Computed values

## Ga2AlN3 (space group P3m1)
HSE results
calculated bandgap energy: 3.64 eV
expt.: Ga2AlN3 (alloy, P63mc): band gap 4.09 eV (film, photoluminescence peak)

## (001) Sr₄GaCN₅ surface (space group P2₁/c), terminated by a half layer of Sr, with a half layer of Sr, N, 2 N, Sr, SrGaCN, N, N, SrGaCN, Sr, 2 N, N and 2 Sr beneath, from the bulk band edges
HSE results
E_vac − E_VBM: 2.57 eV

## Cu₂Au₃ (space group R3̄m), Cd_Au (next to 9 Au and 3 Cu), 1 out of 21
r²SCAN results
lattice parameter along the a axis: 2.872 Å
unit-cell parameter c: 32.49 Å
⟨d⟩ from the doped site to its 12 NNs: 2.854 Å
ΔV/V (per-atom volumes): 0.390 %

## Ca₄SiP₄ (space group P4̄3n)
r²SCAN results
compression modulus: 61 GPa